Calculated properties

DFT-HSE06 run on stannite CZGSe, ε_biax = -1% in the (100) plane finished: calculated lowest direct bandgap = 0.868 eV, E_strained − E_unstrained = 1.117 meV atom⁻¹, average in-plane stress (tensile positive) = -0.815 GPa; vs measured: unstrained Cu2ZnGeSe4 (I-4): band gap 1.38 eV (powder, diffuse reflectance)